compound & symmetry & case & theory & remark & result & observed \\
\hline
Cu$_{3}$Ni$_{5}$ & Cmmm & - & r²SCAN & - & mean Ni Bader volume 10.9 Å3; mean Cu Bader volume 10.7 Å3 & - \\
MnCoSr$_{2}$O$_{6}$ & I4/mmm & - & r²SCAN+U & - & average partial charge on strontium by Bader partitioning 1.63 e; average partial charge on cobalt by Bader partitioning 1.77 e; average partial charge on manganese by Bader partitioning 1.98 e; average partial charge on oxygen by Bader partitioning -1.17 e & - \\
Au$_{3}$Mg$_{4}$Ge & P4/mmm & - & r²SCAN & - & mean Mg Bader volume 5.9 Å3; mean Au Bader volume 29.7 Å3; mean Ge Bader volume 30.5 Å3 & - \\
Ga$_{2}$ZnGeAsP$_{3}$ & P2$_{1}$2$_{1}$2$_{1}$ & - & r²SCAN & - & magnetic moment 0.00 μB/atom & - \\
Cr$_{3}$O$_{4}$ & I4$_{1}$/amd & - & r²SCAN+U & - & stiffness matrix element C$_{11}$ 343 GPa; stiffness matrix element C$_{12}$ 175 GPa; stiffness matrix element C$_{13}$ 123 GPa; stiffness matrix element C$_{33}$ 164 GPa; stiffness matrix element C$_{44}$ 73.6 GPa; stiffness matrix element C$_{66}$ 84.0 GPa & - \\
C$_{16}$H$_{6}$AuCuF$_{10}$N$_{2}$ & P1 & - & r²SCAN+rVV10 & - & NN C–H separation 1.09 Å; NN C–N separation 1.15 Å; NN C–F separation 1.34 Å; C–C nearest-neighbor distance 1.38 Å; NN Cu–N separation 1.82 Å; NN Au–C separation 2.05 Å & - \\
Cu$_{2}$ZrSc$_{3}$ & P4/mmm & - & r²SCAN & - & N(E$_{F}$) 0.78 per eV per atom & - \\
Al$_{2}$ZnSe$_{4}$ & I$\bar{4}$ & n-type conduction & HSE06+SOC & - & thermopower at 900 K for a doping level of 1e+18 cm⁻³ -463 μV K⁻¹; thermopower at 900 K for a doping level of 1e+19 cm⁻³ -273 μV K⁻¹; thermopower at 900 K for a doping level of 1e+20 cm⁻³ -144 μV K⁻¹ & - \\
α-quartz SiO$_{2}$ & - & carbon–vacancy complex (C$_{\mathrm{Si}}$–V$_{\mathrm{O}}$) & PBE0 & some electrons of C_Si–v_O(-3) may be the host's own; C_Si–v_O(-3) may not be converged; some electrons of C_Si(-2) may be the host's own; the host may rearrange around C_Si(-2) & association energy for (C$_{\mathrm{Si}}$-V$_{\mathrm{O}}$)′′′ from C$_{\mathrm{Si}}$′′ + V$_{\mathrm{O}}$′ (> 0 is attractive) 1.64 eV & - \\
orthorhombic CaCsI$_{3}$ & Pnma & - & r²SCAN+rVV10 & - & rate of change of the band gap with pressure -1.3 meV/GPa; calculated V(dE_g/dV) 0.02 eV; hydrostatic bulk modulus 17.6 GPa & - \\
MoNaKO$_{2}$F$_{4}$ & P4/nmm & (2 1 1) facet & r²SCAN+rVV10 & - & E$_{surf}$ 0.15 J/m2 & - \\
SnVSb & Fddd & - & r²SCAN & - & N(E$_{F}$) 0.43 per eV per atom & - \\
La2ScPt7P3 & I-4m2 & - & r²SCAN & metallic, and in good metals electrons carry most of the heat & bulk modulus divided by modulus of rigidity 2.79; longitudinal sound velocity 4.41 km/s; transverse sound velocity 2.17 km/s; average sound speed v$_{avg}$ 2.44 km/s; characteristic Debye temperature Θ 278 K; minimum lattice contribution to the thermal conductivity 0.71 W/m·K & - \\
CaSbAsO$_{6}$ & P$\bar{3}$1c & calculated at 600 K & r²SCAN & - & median speed of heat-carrying phonons along the highest-κ direction 2.8 km/s; median phonon lifetime (heat-carrying modes, κ$_{max}$ direction) 5.1 ps & - \\
Ga$_{2}$Ag$_{2}$La$_{5}$ & Cmce & - & r²SCAN & - & average partial charge on lanthanum by Bader partitioning 1.20 e; average partial charge on silver by Bader partitioning -1.48 e; average partial charge on gallium by Bader partitioning -1.51 e & - \\
SnBr$_{2}$ & P$\bar{3}$m1 & at the lattice parameters of GeBr$_{2}$ & DD-RSH-CAM & - & calculated band gap 2.61 eV & unstrained SnBr2 (Pnma): band gap = 3.4 eV (powder, 300 K, diffuse reflectance) \\
Ga$_{5}$Ti$_{3}$Ba & P2$_{1}$/m & - & r²SCAN & the magnetic order is undecided & magnetic moment 0.05 μB/atom & - \\
t-HfO$_{2}$ & - & p-type transport & r²SCAN+SOC & - & thermopower at 900 K for a doping level of 1e+18 cm⁻³ 916 μV K⁻¹; thermopower at 900 K for a doping level of 1e+19 cm⁻³ 718 μV K⁻¹; thermopower at 900 K for a doping level of 1e+20 cm⁻³ 519 μV K⁻¹; thermopower at 900 K for a doping level of 1e+21 cm⁻³ 322 μV K⁻¹ & - \\
ordered Hf$_{0.25}$Zr$_{0.75}$ & P6$_{3}$/mmc & - & r²SCAN & - & volume per atom 23.2 Å³/atom & - \\
SnSc$_{6}$P$_{2}$S$_{3}$ & C2/m & - & r²SCAN & - & enthalpy of formation -1.72 eV/atom & - \\
stannite CdCu$_{2}$GeSe$_{4}$ & - & (1 0 1) facet, half a plane of Cd termination above Se & r²SCAN & - & calculated surface band gap 0.16 eV & - \\
FeYB$_{4}$ & Pbam & - & r²SCAN & - & EFG V$_{zz}$ (Y) -2.08 ×10²¹ V/m²; asymmetry parameter of the electric field gradient at Y 0.14; EFG V$_{zz}$ (Fe) -1.13 ×10²¹ V/m²; asymmetry parameter of the electric field gradient at Fe 0.61 & - \\
Mg2AgIn & P4/mmm & - & r²SCAN & - & ρ 5.54 g/cm^3; decomposition energy (negative if stable) 16 meV/atom; atomization energy per atom 2.33 eV/atom; total density of states (TDOS) at E$_{F}$ 0.31 per eV per atom & - \\
LiNbWO6 & P-421m & - & r²SCAN & - & ρ 6.20 g/cm^3; decomposition energy (negative if stable) 4 meV/atom; atomization energy per atom 6.25 eV/atom & - \\
Ni$_{3}$Co & Imm2 & - & r²SCAN & - & magnetic moment 1.02 μB/atom & Ni3Co (alloy, Fm-3m): saturation moment per atom = 0.9625 μB (magnetic induction) \\
ordered Mg$_{0.8}$Zn$_{0.2}$O & C2/m & magnesium vacancy (V$_{\mathrm{Mg}}$), 4i site at (0.2, 0, 0.8) & r²SCAN with HSE06 band edges & - & (−1/−2) charge transition level above the VBM 1.65 eV; (−1/−2) charge transition level below the CBM 3.75 eV & - \\
Y$_{2}$O$_{6}$S & C2/c & - & r²SCAN+SOC & - & valence-band spin splitting 0.00 meV; spin-splitting coefficient α$_{VB}$ 0.00 eV Å; spin-orbit-induced spin splitting in the conduction band 0.00 meV; k-linear conduction-band spin-splitting coefficient 0.00 eV Å & - \\
Fe3Ni2 & P4/mmm & - & r²SCAN & - & ρ 8.36 g/cm^3 & - \\
V$_{2}$PaFeO$_{8}$ & Cm & - & r²SCAN+U & - & site-resolved magnetic moment (Fe) 3.43 μ_B; site-resolved magnetic moment (Pa) -0.06 μ_B & - \\
CsRbIn2I6 & R3 & - & r²SCAN+rVV10 & - & EFG V$_{zz}$ (Cs) 2.02 ×10²¹ V/m²; asymmetry parameter of the electric field gradient at Cs 0.00; magnitude of the Cs quadrupole coupling constant 0.168 MHz; highest nuclear quadrupole resonance frequency of cesium 0.036 MHz; EFG V$_{zz}$ (Rb) 1.20 ×10²¹ V/m²; asymmetry parameter of the electric field gradient at Rb 0.00 & - \\
C$_{17}$H$_{13}$F$_{3}$O$_{2}$S & P$\bar{1}$ & - & r²SCAN+rVV10 & - & mean C Bader volume 10.2 Å3; mean H Bader volume 6.3 Å3; mean O Bader volume 17.8 Å3; mean S Bader volume 24.1 Å3; mean F Bader volume 15.4 Å3 & - \\
scheelite-type VGdO$_{4}$ & - & calculated at 300 K & r²SCAN & - & median phonon MFP for thermal transport 31 nm; median group velocity of heat-carrying phonons 2.9 km/s; median phonon lifetime (heat-carrying modes) 9.0 ps & - \\